Computed values

At the r2SCAN+U level, Sr$_2$YbCu$_2$O$_4$Cl$_2$ (space group I4/mmm) shows a calculated band gap with SOC of 0.00 eV. At the MACE-MPA-0 (machine-learned potential) level, Mg6WO8 (space group Fm-3m) (remark: without LO-TO splitting) shows a highest Γ-point phonon frequency of 599 1/cm. According to r2SCAN meta-GGA, Na$_8$Sr (space group I4/mmm) has an atomic volume of 40.3 Å³/atom. According to r2SCAN+U, CaCr$_2$O$_4$ (calcium chromite) (space group Cmcm) has an atomic volume of 10.3 Å³/atom. Experiment gives CaCr2O4 (Pmmn) a volume of 11.79 Å³/atom (diffraction). According to HSEsol+SOC, Li$_2$SiS$_3$ (space group Cc) (remark: doubtful) has a hole conductivity effective mass (directional harmonic mean) of 1.946 m_0. At the GGA-PBEsol level, Cs2NaYCl6 (space group Fm-3m) shows an atomic volume of 30.2 Å³/atom. In the lab, Cs2NaYCl6 (Fm-3m) shows a volume of 30.97 Å³/atom (diffraction). According to r2SCAN+rVV10, BeIn$_2$Br$_4$ (space group P2$_1$/m) has a V$_{zz}$(Be) of -0.024 ×10²¹ V/m², a (V$_{xx}$ − V$_{yy}$)/V$_{zz}$ at the Be site of 0.64, an absolute value of the nuclear quadrupole coupling constant of beryllium of 0.030 MHz and a highest nuclear quadrupole resonance frequency of beryllium of 0.016 MHz. According to r2SCAN+U shifted to the HSE06 gap, CaNi$_2$O$_4$ (space group P-1) has a RI at 589 nm (50° from the c axis) of 2.08, a RI at 589 nm (43° from the c axis) of 2.46 and a refractive index at 589 nm in a direction 36° from the b axis of 2.61.